Computed values

## Ni5Si (Cmmm, orthorhombic)
r2SCAN results
net moment: 0.31 μB per atom

## Ti6Ni5Cu (P-1, triclinic)
r2SCAN results
net moment: 0.00 μB per atom

## CdTe (P42/mnm)
r2SCAN+rVV10 results
net moment: 0.00 μB per atom

## CrP2O7 (P21, monoclinic)
r2SCAN+U results
net moment: 0.20 μB per atom

## NaMnAsO4 (I-4), spins parallel
PBEsol+U results
net moment: 0.71 μB per atom

## NaCaPt4 (F-43m, cubic)
r2SCAN results
net moment: 0.00 μB per atom

## PbGaF7 (P21, monoclinic)
r2SCAN results
net moment: 0.00 μB per atom

## K2AgCuCl6 (C2/m)
r2SCAN+U+rVV10 results
net moment: 0.00 μB per atom

## Sc2S5 (C2/c)
r2SCAN+rVV10 results
net moment: 0.00 μB per atom

## BiNi2BP2O10 (P21/m, monoclinic)
r2SCAN+U results
net moment: 0.00 μB per atom

## jervisite (NaScSi2O6)
HSE06 results
net moment: 0.00 μB per atom

## Cs2NpIr3O12 (R-3m, rhombohedral)
r2SCAN results
net moment: 0.02 μB per atom

## Cu3Au-type MnPt3, +2% biaxial strain parallel to (111), zero out-of-plane strain
OFR2 results
net moment: 1.08 μB per atom
experiment: unstrained MnPt3 (Pm-3m): saturation moment per atom 1.01 μB

## CaMn3SiGe3O12 (R-3, rhombohedral), using the CaCu3SiGe3O12 cell parameters
HSE06 results
net moment: 0.75 μB per atom

## Co4Cu5Ni (P2/m)
PBEsol results
net moment: 0.70 μB per atom

## CaMgSe2 (R-3m)
r2SCAN+rVV10 results
net moment: 0.00 μB per atom

## Mg2Cd3Se5 (I-4m2)
HSE06 results
net moment: 0.00 μB per atom

## Cu2NiO4 (I41/a, tetragonal)
r2SCAN+U results
net moment: 0.00 μB per atom

## Ba2LaPdO6 (Fm-3m, cubic)
r2SCAN results
net moment: 0.10 μB per atom

## LiScRhBi (F-43m, cubic)
PBEsol results
net moment: 0.00 μB per atom

## MnHfF6 (C2/m, monoclinic)
r2SCAN+U+rVV10 results
net moment: 0.62 μB per atom

## LiAg2SbS4 (I-42m)
r2SCAN results
net moment: 0.00 μB per atom

## Sr3InGa (Cmcm)
r2SCAN results
net moment: 0.00 μB per atom

## LiCuF3 (Cc, monoclinic)
r2SCAN+U results
net moment: 0.00 μB per atom

## Rb3Y2TiTe6 (C2/m, monoclinic)
r2SCAN+rVV10 results
net moment: 0.08 μB per atom

## Na2Pd5SiI2Br2 (I4/mmm, tetragonal)
r2SCAN+rVV10 results
net moment: 0.00 μB per atom

## Tl2BiInSe4 (R-3m, rhombohedral)
r2SCAN results
net moment: 0.00 μB per atom

## Mn2VSi (F-43m, cubic)
rMS-RPBEl results
net moment: 1.23 μB per atom

## Ni2MnFe (C2)
HSEsol results
net moment: 2.05 μB per atom

## Dy4ZnS2 (Cmcm, orthorhombic)
r2SCAN results
remark: 4f moments left out; the magnetic order is undecided
net moment: 0.06 μB per atom

## C12H12Cl4CuN2 (P-1, triclinic)
r2SCAN+rVV10 results
net moment: 0.00 μB per atom

## Lu3Th (P63/mmc, hexagonal)
r2SCAN results
net moment: 0.23 μB per atom